DFT results

Co<sub>2</sub>(AsO<sub>4</sub>)Cl in P2<sub>1</sub>/m, monoclinic
functional: DFT (PBE)
formation enthalpy: -0.91 eV per atom

vacancy-ordered double perovskite Rb<sub>2</sub>SnCl<sub>6</sub>
functional: DFT (r2SCAN)
formation enthalpy: -1.76 eV per atom
measured: formation enthalpy -1529 kJ/mol (single crystal, 298 K)

Ca<sub>2</sub>GeSiN<sub>4</sub> in I-4, tetragonal
functional: DFT (r2SCAN)
formation enthalpy: -1.11 eV per atom

Ti<sub>2</sub>HfC<sub>2</sub>N in I4mm, tetragonal
functional: DFT (PBEsol)
formation enthalpy: -1.24 eV per atom

LiN in P6/m, hexagonal
functional: DFT (r2SCAN)
formation enthalpy: -0.34 eV per atom

SmInF6 in Imma
functional: DFT (PBE)
formation enthalpy: -3.25 eV per atom

BaCaLaRuO6 in P21
functional: DFT (r2SCAN)
formation enthalpy: -2.60 eV per atom

SnS in P-6m2, hexagonal
functional: DFT (PBE)
formation enthalpy: -0.28 eV per atom
measured: SnS (Pnma): formation enthalpy -100 kJ/mol, or -0.52 eV per atom

CeMg8Zn in Cm
functional: DFT (r2SCAN)
formation enthalpy: -0.01 eV per atom

TiTaRe<sub>2</sub> in P4mm, tetragonal
functional: PET-OMat-S (machine-learned potential)
formation enthalpy: -0.22 eV per atom

Li<sub>2</sub>HfP<sub>2</sub> in P-3m1, trigonal
functional: DFT (r2SCAN)
formation enthalpy: -1.07 eV per atom

MgGeO3 in R3c
functional: DFT (r2SCAN)
formation enthalpy: -2.27 eV per atom
measured: MgGeO3 (phase not stated): formation enthalpy -1208.3 kJ/mol (298 K)

NaMg4As3 in R-3m
functional: DFT (PBE)
formation enthalpy: -0.62 eV per atom

Ga<sub>3</sub>Ni<sub>2</sub> in P-3m1, trigonal
functional: DFT (r2SCAN)
formation enthalpy: -0.43 eV per atom

RbNiBr<sub>3</sub> in Pm-3m, cubic
functional: r2SCAN+rVV10
formation enthalpy: -1.18 eV per atom

HfZr<sub>3</sub>C<sub>4</sub> in P4/mmm, tetragonal
functional: BLYP
formation enthalpy: -1.02 eV per atom

CuO in P42/mmc
functional: DFT (PBE)
formation enthalpy: -0.57 eV per atom
measured: CuO (monoclinic, C2/c): formation enthalpy -157.3 kJ/mol, or -0.8152 eV/atom

NaLi<sub>2</sub>GaP<sub>2</sub> in I-42d, tetragonal
functional: r2SCAN+rVV10
formation enthalpy: -0.62 eV per atom

SrLu<sub>2</sub>MgO<sub>5</sub> in Cmcm, orthorhombic
functional: DFT (r2SCAN)
formation enthalpy: -3.42 eV per atom

ZnGa2GeO6 in R3
functional: hybrid DFT (HSE06)
formation enthalpy: -1.77 eV per atom

MnCoRuGe in F-43m, cubic
functional: DFT (r2SCAN)
formation enthalpy: -0.25 eV per atom

spinel ZnGa<sub>2</sub>O<sub>4</sub>
functional: MACE-MPA-0+D3(BJ) (machine-learned potential)
formation enthalpy: -2.00 eV per atom

Ni<sub>2</sub>O<sub>2</sub>F in P-1, triclinic
functional: DFT (r2SCAN)
formation enthalpy: -1.37 eV per atom

HgBe<sub>3</sub>Te<sub>4</sub> in I-42m, tetragonal
functional: DFT (r2SCAN)
formation enthalpy: -0.36 eV per atom

half-Heusler ScPtBi
functional: r2SCAN+rVV10
formation enthalpy: -1.05 eV per atom

Ag<sub>2</sub>Se in P6<sub>3</sub>/mmc, hexagonal
functional: r2SCAN+rVV10
formation enthalpy: -0.02 eV per atom
measured: Ag2Se (P212121): formation enthalpy -37.67 kJ/mol

MgCu26 in Fm-3m
functional: DFT (r2SCAN)
formation enthalpy: 0.00 eV per atom

La<sub>2</sub>GeF<sub>2</sub> in P-3m1, trigonal
functional: r2SCAN+rVV10
formation enthalpy: -2.80 eV per atom

LiGaSe<sub>2</sub> in P-3m1, trigonal
functional: PBE+D3
formation enthalpy: -0.82 eV per atom

Pb3V4O13 in P3
functional: DFT (r2SCAN)
formation enthalpy: -2.20 eV per atom

KLiAl<sub>2</sub>Te<sub>4</sub> in I-4, tetragonal
functional: DFT (r2SCAN)
formation enthalpy: -0.84 eV per atom

zircon-type LuVO4 in I41/amd
functional: DFT (PBE)
formation enthalpy: -2.99 eV per atom